Simulation summary

Cu3Rh2Ba (Cmcm, #63) / DFT (r2SCAN) / EFG V_zz (Ba) -12.7 ×10²¹ V/m² / asymmetry parameter of the electric field gradient at Ba 0.02 / magnitude of C_Q(Ba) 72.7 MHz / maximum barium nuclear quadrupole resonance (NQR) frequency 36.4 MHz / EFG V_zz (Rh) 4.74 ×10²¹ V/m² / asymmetry parameter of the electric field gradient at Rh 0.48
Co3Ni5 (P2/m) / DFT (r2SCAN) / theoretical band gap 0.00 eV
CuPt2Ba2 (Immm, #71) / DFT (r2SCAN) / bulk elastic modulus 62 GPa
ZrVAs (I4/mmm) / SevenNet-l3i5 (machine-learned potential) / lowest optical-branch frequency at the BZ center (negative for an imaginary mode) 111.7 cm⁻¹
W6V5Nb (Immm, #71) / DFT (r2SCAN) / L* (CIELAB colour) 80 / CIE a* 0.00 / b* 1 / chroma C* 1
HfNi4Sn (F-43m) / DFT (r2SCAN) / spin contribution to the total magnetic moment with SOC 0.32 μB per formula unit
Sc2ZrSi2 (P4/mbm) / DFT (r2SCAN) / net spin moment 0.00 μ_B/atom
C17H12F3NO2 (P-1) / r2SCAN+rVV10 shifted to the HSE06 gap / long-wavelength limit of the optical refractive index n_∞ 1.77 / electronic dielectric constant 3.14 / RI at 589 nm 1.83 / static electronic birefringence 0.382 / birefringence at 589 nm 0.451 / Abbe number 17
HPbSeCl (C2/m, #12), (001) biaxial strain, ε = -1.5% / rVV10 / lowest optical-branch frequency at the BZ center (negative for an imaginary mode) 28.82 cm⁻¹
Al5N2PAs2 (R3m, #160) / DFT (r2SCAN) / mass density 3.365 g/cc / mean nearest-neighbor separation 2.129 Å / length of lattice vector a 3.614 Å / lattice parameter c 44.98 Å / average Al-site bond length (first coordination sphere) 2.213 Å
KB21H18 (C2) / DFT (r2SCAN) / phonon frequency ω of the mode with the highest Raman intensity 363 cm⁻¹ / Raman peak area percent (strongest line) 9 / scattering efficiency of the most intense Raman band 120 ×10⁻⁹ per cm per sr / Raman efficiency (total) 1400 ×10⁻⁹ per cm per sr / orientationally averaged clamped-ion permittivity 2.98
Cu3In2Ge (P6/mmm) / DFT (LDA) / volume per atom 16.7 Å3/atom
baddeleyite-type hafnium(IV) oxide, lanthanum–magnesium defect pair (La_Hf–Mg_Hf) / hybrid DFT (HSE06) / net spin magnetic moment m_s at defect charge -3 0 μ_B
PtCo4Sc5 (P4/mmm, #123) / DFT (r2SCAN) / net spin moment 0.12 μ_B/atom
Mn2GeS4 (Pnma, #62) / DFT (r2SCAN) / elastic modulus c11 92.0 GPa / elastic modulus c12 39.1 GPa / elastic modulus c13 35.6 GPa / elastic modulus c22 92.0 GPa / elastic modulus c23 35.5 GPa / elastic modulus c33 142 GPa
Al2Co3Ti5 (101) (P4/mmm, #123), 11.3 Å thick film / BEEF-vdW (remark: doubtful) / work function 3.98 eV
La5Sn2Sb (I4/mcm) / DFT (r2SCAN) / plasma frequency 1.64 eV / rms electron group velocity at E_F 2.28 ×10⁵ m/s / figure of merit ρ_0λ 45.7 ×10⁻¹⁶ Ω m² / ω_p,min 1.37 eV / largest principal plasma frequency 1.75 eV / resistivity–mean free path product along the best axis 40.5 ×10⁻¹⁶ Ω m²
antifluorite diberyllium carbide, at T = 600 K / DFT (r2SCAN) / phonon thermal conductivity 45 W/(m K) / isotope-pure lattice thermal conductivity (LTC) 45 W/(m K) / lattice contribution to the thermal conductivity with 100 nm grains 36 W/(m K) / lattice thermal diffusivity (D_lat) 8.8 mm²/s / ρc_v 5.09 MJ/(m³ K) / heat-capacity-weighted anharmonic linewidth (% of frequency) 1.3
TaSnO4 (C2/c, #15) / r2SCAN+rVV10 / mass density 7.96 g/cc / ΔE vs. competing phases 3 meV per atom / cohesion energy 6.45 eV atom⁻¹
Ga3IrLa2 (Cm, #8) / DFT (r2SCAN) / hyperbolic bandwidth 0.00 eV / interband ε_2 averaged over 800–2500 nm 44
PdMgY (P-62m, #189) / DFT (r2SCAN) / highest phonon energy ħω_max 35 meV
elemental silicon-I, bismuth–gallium defect pair (Bi_Si–Ga_Si) / DFT (r2SCAN) / E_bind (> 0 is attractive) for Bi_Si^+ + Ga_Si^- -> (Bi_Si–Ga_Si)^0 0.65 eV
ZnFe2O4 (zinc iron oxide) (R3m, #160) / DFT (r2SCAN) / Weiss temperature θ_W -761 K / spin wave (SW) bandwidth W_SW 134 meV; vs measured: ZnFe2O4 (Fd-3m): Curie-Weiss temperature -25 K (roughly, the lowest of crystals that differ in disorder, from the magnetic susceptibility)
SnSrS3 (Pnma, #62), free carriers (electrons) / HSE06 + spin-orbit coupling / absolute Seebeck coefficient S(T = 600 K) at doping level N = 1e+18 cm⁻³ -607 μV K⁻¹ / absolute Seebeck coefficient S(T = 600 K) at doping level N = 1e+19 cm⁻³ -410 μV K⁻¹ / absolute Seebeck coefficient S(T = 600 K) at doping level N = 1e+20 cm⁻³ -218 μV K⁻¹ / absolute Seebeck coefficient S(T = 600 K) at doping level N = 1e+21 cm⁻³ -66 μV K⁻¹